First-principles data

HSE06 run on PbLa2Se4 (I-42d) finished: formation enthalpy = -1.79 eV atom⁻¹
r2SCAN run on Li2MgTl (F-43m) finished: formation enthalpy = -0.25 eV atom⁻¹
PBEsol run on HgMnTe2 (Pmmm) finished: formation enthalpy = 0.05 eV atom⁻¹
PBEsol run on C15 HfMo2 finished: formation enthalpy = -0.16 eV atom⁻¹; vs lab value: formation enthalpy -19.2 kJ/mol (powder, high-temperature direct synthesis calorimetry)